{"formula": "trigonal NbSiC₂", "sg": "P3m1, no. 156", "xc": "MACE-MPA-0 (machine-learned potential)", "atomic volume [Å^3/atom]": 12.6}
{"formula": "monoclinic Rb₂SF₆", "sg": "C2/m, no. 12", "xc": "r2SCAN meta-GGA", "atomic volume [Å^3/atom]": 19.0}
{"formula": "trigonal Mg₂LaSb₂", "sg": "P3̄m1, no. 164", "xc": "r2SCAN meta-GGA", "atomic volume [Å^3/atom]": 29.1}
{"formula": "tetragonal TaTiO₄", "sg": "P4̄2₁m, no. 113", "xc": "r2SCAN meta-GGA", "atomic volume [Å^3/atom]": 11.4}
{"formula": "hexagonal CaLi₂Si", "sg": "P6₃/mmc, no. 194", "xc": "r2SCAN meta-GGA", "atomic volume [Å^3/atom]": 22.0}
{"formula": "tetragonal Ga₂PSb", "sg": "I4̄2d, no. 122", "xc": "DFT-LDA", "atomic volume [Å^3/atom]": 23.2}
{"formula": "orthorhombic Hg₃Cs₂Po₄", "sg": "C222, no. 21", "xc": "r2SCAN+rVV10", "atomic volume [Å^3/atom]": 39.5}
{"formula": "hexagonal Al₃Pt₂", "sg": "P6₃/mmc, no. 194", "xc": "r2SCAN meta-GGA", "atomic volume [Å^3/atom]": 17.0}
{"formula": "LaPd3S4", "sg": "Pm-3n", "xc": "r2SCAN meta-GGA", "atomic volume [Å^3/atom]": 19.4}
{"formula": "Zn4N2Te", "sg": "R3", "xc": "r2SCAN meta-GGA", "atomic volume [Å^3/atom]": 21.0}
{"formula": "tetragonal AlNaS₂", "sg": "I4̄2d, no. 122", "xc": "r2SCAN meta-GGA", "atomic volume [Å^3/atom]": 22.5}
{"formula": "cubic InRu₂Sc", "sg": "Fm3̄m, no. 225", "xc": "DFT-LDA", "atomic volume [Å^3/atom]": 15.6}
{"formula": "monoclinic Li₂SO₄·H₂O", "sg": "P2₁, no. 4", "xc": "r2SCAN+rVV10", "atomic volume [Å^3/atom]": 9.9, "observed": "volume 10.33 Å³/atom (diffraction)"}
{"formula": "monoclinic TeS₂ (tellurium disulfide)", "sg": "C2, no. 5", "xc": "r2SCAN meta-GGA", "atomic volume [Å^3/atom]": 29.4}
{"formula": "Sr2CrMoO6", "sg": "I4/mmm", "xc": "r2SCAN meta-GGA", "atomic volume [Å^3/atom]": 12.0}
{"formula": "orthorhombic FeZrSi", "sg": "Pnma, no. 62", "case": "no spin", "xc": "r2SCAN meta-GGA", "atomic volume [Å^3/atom]": 14.7}